Compound  Space group  System  Functional  Remark  Highest-frequency Γ mode without LO–TO splitting [cm-1]  measured
MoSiC2  P-4m2  -  SevenNet-0 (machine-learned potential)  without LO-TO splitting  685  -
BiAsTe2S  P3m1  -  r2SCAN+D4  without LO-TO splitting  237  -
B3PAsSb  Imm2  -  DFT-PBEsol  without LO-TO splitting  722  -
NiCuAl  P3m1  -  DFT-r2SCAN  without LO-TO splitting  350  -
Tl2BaSrF6  P4mm  -  DFT-HSE06  without LO-TO splitting  336  -
cubic Li2S  -  [111] axis strained uniaxially by -1%  DFT-PBEsol  without LO-TO splitting  393  unstrained Li2S (Fm-3m): highest zone-centre phonon = 373 cm⁻¹ (powder, Raman spectroscopy)
CuAu-ordered InGaP2  P-4m2  -  DFT-PBEsol  without LO-TO splitting  337  InGaP2 (alloy, F-43m): highest zone-centre phonon = 372 cm⁻¹ (infrared transmission)
AlB2-type VB2  -  biaxially strained by -1% in the (0001) plane  DFT-r2SCAN  without LO-TO splitting  976  -